Simulation summary

According to r2SCAN+rVV10, ScAlN₂(110) [wurtzite (10-10)] with an As₂S₃(010) overlayer has an ideal work of separation (W_sep) of 0.91 J/m^2, a shortest distance across the interface of 1.84 Å and a dipole potential step across the interface of 1.30 eV.
According to HSE06+SOC, electrons in the conduction band of MgB₁₂C₂ (space group #15) has a Seebeck coefficient α for a doping density of 1e+18/cm³ at 900 K of -630 μV K⁻¹, a Seebeck coefficient α for a doping density of 1e+19/cm³ at 900 K of -435 μV K⁻¹, a Seebeck coefficient α for a doping density of 1e+20/cm³ at 900 K of -259 μV K⁻¹ and a Seebeck coefficient α for a doping density of 1e+21/cm³ at 900 K of -121 μV K⁻¹.
At the r2SCAN level, TiCo4Al (space group F-43m) shows an ε1 at 633 nm of -6.4 and an Im(ε) at 633 nm of 25.
According to r2SCAN+rVV10, C₁₈H₁₇BrO₄ (space group #2) has an effective electron mass at 4° to the a direction of 1.5 m0 and a conduction-band effective mass at 13° to the b direction of 8.8 m0.
At the derived from HSE06, and from the study of doping limits (r2SCAN, against HSE06's band edges) level, Mg2PdO4 (space group P1) shows an energy difference between the n-type and p-type doping limits of 0.67 eV.
At the PBE0 level, calcite-type FeBO₃ shows a formation enthalpy of -2.13 eV per atom.
According to r2SCAN+U, ZnNiCoO(PO₄)₂ (space group #62) has an energy above the ground-state hull of 104 meV atom⁻¹ and a theoretical density of 4.10 g/cm3.
According to PBEsol, In₆AlAs₆Sb (space group #160) (at 1 GPa) has a lowest zone-centre optic mode frequency (negative when imaginary) of 22.68 cm-1.
According to PET-OMat-S (machine-learned potential), K2HfHF5 (space group Amm2) (at 4 GPa) has a mean atomic volume of 13.0 A^3/atom.
At the PBEsol level, SrHg2As2 (space group R-3m) shows a lowest zone-centre optic mode frequency (negative when imaginary) of 35.85 cm-1.
At the r2SCAN+rVV10 level, C4H20N18O2 (space group P-1) shows an average Bader volume of C of 5.4 Å^3, an average Bader volume of H of 2.9 Å^3, an average Bader volume of O of 19.0 Å^3 and an average Bader volume of N of 13.5 Å^3.
According to r2SCAN+rVV10, C12H4B2Br2Cl4 (space group C2/c) has a modulus of rigidity of 6.3 GPa, a Young modulus of 16.1 GPa, a Poisson ratio of 0.28, a theoretical density of 2.24 g/cm3, a B of 12.0 GPa and a universal anisotropy index A^U of 1.7.
At the r2SCAN level, Hf2Ga (space group I4/mcm) shows a formation enthalpy of -0.47 eV per atom.
At the r2SCAN+rVV10 level, P31c Si3N4(10-10) on F-43m GaN(110) shows an ideal work of separation (W_sep) of 2.79 J/m^2, a shortest distance across the interface of 1.71 Å and a dipole potential step across the interface of -0.521 eV.
At the r2SCAN+rVV10 and r2SCAN level, BaAu₂SnSe₃S (space group #1) (remark: signs depend on the cell's orientation) shows a d21 coefficient of -5.3 pC/N, a d22 coefficient of -1.0 pC/N, a d23 coefficient of 5.0 pC/N, a d24 coefficient of 1.7 pC/N, a d25 coefficient of 1.8 pC/N and a d26 coefficient of -4.5 pC/N.
At the r2SCAN level, Ca3ScRh8 (space group R3m) shows a spectral width of the hyperbolic regime of 0.00 eV and an interband ε2 averaged over 800–2500 nm of 53.
According to rVV10, KCaSb (space group #129) (remark: without LO-TO splitting) has an ω_max(Γ) of 199 cm-1.
According to r2SCAN+SOC, electrons in the conduction band of GaAl₂(PO₄)₃ (space group #5) has a Seebeck coefficient α for a doping density of 1e+18/cm³ at 300 K of -428 μV K⁻¹, a Seebeck coefficient α for a doping density of 1e+19/cm³ at 300 K of -235 μV K⁻¹ and a Seebeck coefficient α for a doping density of 1e+20/cm³ at 300 K of -81 μV K⁻¹.
According to WC, Al₄N₂PSb (space group #38) has a N(E) within ~0.2 eV of EF of 0.275 states/eV per atom.
At the HSE06 level, a tantalum interstitial defect (Taᵢ) in beta-Si₃N₄ shows a (0/-) defect level above the top of the valence band of 5.23 eV and a (0/-) defect level below the bottom of the conduction band of 0.54 eV.
At the PBEsol level, PbSnO₃ (space group #148) shows a mean atomic volume of 16.5 A^3/atom. In experiments on PbSnO3 (Fd-3m), the volume is 15.39 Å³/atom (diffraction).
According to r2SCAN shifted to the HSE06 gap, TmSbO4 (space group P21/c) has a 589 nm refractive index along an indicatrix axis inclined at 32° to a of 1.94, a n(589 nm) at 41° from c of 1.97 and a refractive index along the b axis at 589 nm of 1.98.
At the r2SCAN+rVV10 level, Re3Te4Cl (space group P-1) shows an occupation n_5d per Re atom of 5.9, a centre of gravity of the occupied Re 5d states with respect to the top of the valence band of -3.39 eV, an occupation n_5s per Te atom of 1.8, a centre of gravity of the occupied Te 5s states with respect to the top of the valence band of -11.46 eV, an occupation n_5p per Te atom of 4.1 and a centre of gravity of the occupied Te 5p states with respect to the top of the valence band of -3.23 eV.
At the r2SCAN+rVV10 level, Y₂C electride shows an average Bader volume of Y of 21.8 Å^3 and an average Bader volume of C of 21.4 Å^3.